{"formula": "Mg3BN3", "sg": "P63/mmc", "xc": "a hybrid's calculation of manganese's light (HSE06 ΔSCF on r2SCAN+U's structure, scaled to measurement)", "emission energy E_em of Mn²⁺ [eV]": 2.05}
{"formula": "ordered Cd0.5Zn0.5Ge0.5Si0.5N2", "sg": "I-4", "xc": "a hybrid's calculation of manganese's light (HSE06 ΔSCF on r2SCAN+U's structure, scaled to measurement)", "emission energy E_em of Mn²⁺ [eV]": 1.88}